## Cs2LiNbSe4 (Fddd)
r2SCAN+rVV10 results
volume: 34.5 Å³/atom

## rhombohedral B$_{2}$O$_{6}$PuYb (R-3)
r2SCAN+U results
volume: 12.3 Å³/atom

## trigonal K$_{3}$Nb$_{2}$O$_{8}$Tm (P-3m1)
DFT-r2SCAN results
volume: 17.1 Å³/atom

## Mg2CdZnTe4 (Cm), -0.5% uniaxial strain along [001]
DFT-HSE06 results
volume: 32.8 Å³/atom

## tetragonal B$_{2}$CoCr$_{2}$ (P4/mbm)
DFT-r2SCAN results
volume: 8.9 Å³/atom

## tetragonal O$_{7}$Pb$_{3}$Ti$_{2}$ (I4/mmm)
DFT-r2SCAN results
volume: 13.3 Å³/atom

## orthorhombic MoPt$_{4}$V (Pmmm)
DFT-r2SCAN results
volume: 14.8 Å³/atom

## orthorhombic C$_{6}$Cs$_{3}$N$_{6}$NaRe$_{6}$S$_{8}$ (Pmna)
DFT-r2SCAN results
volume: 22.6 Å³/atom

## tetragonal Fe$_{4}$NiPt$_{5}$ (P4/mmm)
DFT-r2SCAN results
volume: 13.7 Å³/atom

## rhombohedral Cd$_{2}$HgMg$_{2}$Te$_{5}$ (R3m), -3.6% biaxial strain parallel to (0001)
DFT-PBEsol results
volume: 32.5 Å³/atom

## BaAgSF (P4/nmm)
DFT-r2SCAN results
volume: 21.1 Å³/atom

## triclinic C$_{20}$H$_{24}$Mo$_{2}$N$_{2}$O$_{8}$ (P-1)
r2SCAN+rVV10 results
volume: 9.6 Å³/atom

## triclinic MoO$_{4}$Sc (P-1)
DFT-r2SCAN results
volume: 11.5 Å³/atom

## tetragonal CoCrErSi$_{2}$ (P4/nmm)
DFT-r2SCAN results
volume: 15.5 Å³/atom

## tetragonal KLaO$_{6}$SnZr (I-4)
DFT-r2SCAN results
volume: 13.6 Å³/atom

## PdIn2 (Fm-3m)
r2SCAN-L results
volume: 22.3 Å³/atom

## SrNiSeO6 (P312)
DFT (LDA) results
volume: 11.8 Å³/atom

## Ir2Pb3 (P-3m1)
optB88-vdW results
volume: 23.9 Å³/atom

## orthorhombic S$_{3}$Sn$_{4}$Te (Amm2), +1.6% biaxial strain parallel to (100)
AM05 results
volume: 26.8 Å³/atom

## trigonal AlC$_{2}$NSi$_{2}$ (P3m1)
DFT-r2SCAN results
volume: 10.4 Å³/atom

## tetragonal AlCu$_{2}$InS$_{4}$ (I-42m)
DFT-r2SCAN results
volume: 19.7 Å³/atom

## hexagonal Co$_{12}$Nb$_{2}$P$_{7}$ (P-6)
DFT-r2SCAN results
volume: 11.2 Å³/atom

## tetragonal MoNb$_{4}$Ta$_{4}$ (I4/mmm)
DFT-r2SCAN results
volume: 17.7 Å³/atom

## monoclinic BiCdClO$_{2}$ (P2$_{1}$/m)
optB88-vdW results
volume: 19.3 Å³/atom
experiment: volume = 18.65 Å³/atom (293 K, diffraction)

## orthorhombic Ir$_{2}$PtTi$_{2}$Zn (Cmmm)
DFT-r2SCAN results
volume: 14.7 Å³/atom

## SnSi3 (P-4m2), at 2 GPa
PET-MAD-S 1.6 (machine-learned potential) results
volume: 22.9 Å³/atom

## monoclinic AlF$_{2}$KLi$_{2}$O$_{10}$Si$_{4}$ (C2)
r2SCAN+rVV10 results
volume: 11.2 Å³/atom

## tetragonal CdGeS$_{4}$Tl$_{2}$ (I-42m)
DFT-HSE06 results
volume: 25.6 Å³/atom

## orthorhombic CaS$_{4}$Y$_{3}$ (Pmmm)
DFT-r2SCAN results
volume: 21.5 Å³/atom

## Mg5Ag (Amm2)
DFT-r2SCAN results
volume: 20.7 Å³/atom

## WTa2Mo6 (P-31m)
DFT-HSE06 results
volume: 15.9 Å³/atom

## tetragonal Cd$_{3}$Pt (I4/mmm)
OFR2 results
volume: 18.1 Å³/atom